Calculated properties

Experiment gives SnS2 (CdI2 type, P-3m1) a size of the birefringence of 0.69 (single crystal, at 690 nm). Experiment gives SnS2 (P-3m1) an electronic permittivity of 5.7 (along c, infrared reflectivity) and a refractive index of 2.16 (along c). Calculations on tin sulfide (SnS2) [No. 166] with r2SCAN and r2SCAN+rVV10 yield an electronic part of the relative permittivity (εel) of 6.39, an ionic dielectric constant ε_ion of 6.22, a refr. index of 2.53, an optical anisotropy Δn of 0.538, a reflectance in the transparent region below the gap of 0.187 and a high-frequency polarizability α∞ of 10.7 Å³ per formula unit. With r2SCAN+U and HSE06, we obtain for bismuth cobalt palladium oxide (Bi2CoPdO6) [No. 14] an electronic part of the relative permittivity (εel) of 8.02, an ionic dielectric constant ε_ion of 27.6, a refr. index of 2.83, an optical anisotropy Δn of 0.125, a reflectance in the transparent region below the gap of 0.229 and a high-frequency polarizability α∞ of 20.6 Å³ per formula unit. With a learned potential, harmonic, on a structure that the potential relaxed and DFT didn't, we obtain for HgCd2Se2S [No. 36] a lowest Γ-point optical phonon frequency from a machine-learned potential (negative if imaginary) of 28 cm-1, a highest Γ-point phonon frequency without LO-TO splitting (machine-learning potential) of 285 cm-1, a lowest phonon frequency at cell-doubling wavevectors from a machine-learning potential (negative if imaginary) of 23 cm-1, a wavenumber of the largest imaginary mode from a machine-learned force field (written as negative, 0 if absent) of 0 cm-1, a MLIP maximum phonon frequency of 300 cm-1 and a first moment of the normalised phonon DOS from a machine-learned potential of 139 cm-1. Calculations on Mg2SnS3O [No. 8] ([001]–[010] shear strain: +1.8%) with DD-r2SCANH yield a computed bandgap of 2.0 eV. Calculations on strontium titanium oxide (Sr16Ti12O39) [No. 1] with r2SCAN+U yield an elastic constant C44 of 78.2 GPa, an elastic constant C55 of 79.0 GPa, an elastic constant C66 of 102 GPa, an elastic constant C14 of 0.5 GPa, an elastic constant C15 of -0.1 GPa and an elastic constant C16 of -0.2 GPa. Calculations on SrTiTeO6 [No. 149] with HSE06 yield a computed bandgap of 4.3 eV. Calculations on Cd_{Al} in NbNiAl2 intermetallic [No. 123] (1 of 16 replaced) with r2SCAN+rVV10 yield a substitutional energy of 1.5 eV. Calculations on Sb_{Sn} in spinel Sn3N4 [No. 227] (Wyckoff position 16d at (0.5, 0.5, 0.5)) with HSE06 yield a (+/0) defect level above the top of the valence band of 1.64 eV and a (+/0) defect level below the bottom of the conduction band of 0.00 eV. Experimentally, unstrained MgSiP2 (chalcopyrite, I-42d) has a band gap of 2.34 eV (UV-vis-NIR transmittance). Calculations on chalcopyrite MgSiP2 (-3% axial strain in the [110] direction) with B1WC yield a computed direct band gap of 2.170 eV. With r2SCAN with HSE06 band edges, we obtain for cesium magnesium hydride (Cs4Mg3H10) [No. 64] a p-type limit of EF − EV of 2.13 eV and a depth of the n-type pinning level below EC of 0.19 eV. With r2SCAN, we obtain for the ScRe2–O-terminated diamond(111) interface an energy per unit interface area of -4.05 J m-2. With r2SCAN, we obtain for Y2MgPd3Al4 intermetallic [No. 115] an Y 4d projected DOS at the Fermi level (states/eV per Y atom) of 1.05, a Pd 4d projected DOS at the Fermi level (states/eV per Pd atom) of 0.24 and an Al 3p projected DOS at the Fermi level (states/eV per Al atom) of 0.70. Calculations on Y2GeTe4 [No. 12] with HSE06 yield a computed lowest direct bandgap of 1.47 eV, a computed SOC-corrected band gap of 1.13 eV and a computed lowest direct bandgap including spin-orbit interaction of 1.27 eV. Calculations on chalcopyrite CuBS2(103) with a hexagonal AlN(10-10) overlayer, coincidence cell 2 with r2SCAN+rVV10 with HSE06 band edges yield a VBM of AlN relative to CuBS2 of -0.839 eV and a CBM of AlN relative to CuBS2 of 2.07 eV. With r2SCAN, we obtain for the (21-34) surface of Sc3AlO6 [R-3] a surface semilocal EA of 1.31 eV. Calculations on NbCrFe intermetallic [No. 38] with r2SCAN yield a G-modulus of 74.7 GPa, an elastic modulus of 197 GPa, a Poisson's ratio (μ) of 0.32, a calculated density of 8.11 g/cm3, an inverse volume compressibility of 177 GPa and an elastic anisotropy index Aᵁ of 0.09.